First-principles data

Experimentally, La2O6TiZn (P21/c) has a band gap of 3.9 eV (powder, diffuse reflectance).
Task: estimate the HSE06 hybrid DFT result for double perovskite La$_2$O$_6$TiZn.
Answer: calculated min. direct gap 4.69 eV

Q: What does HSE06 hybrid DFT give for Rb$_2$AgYCl$_6$ (rubidium silver yttrium chloride) (Fm$\bar{3}$m)?
A: The calculated min. direct gap is 5.61 eV.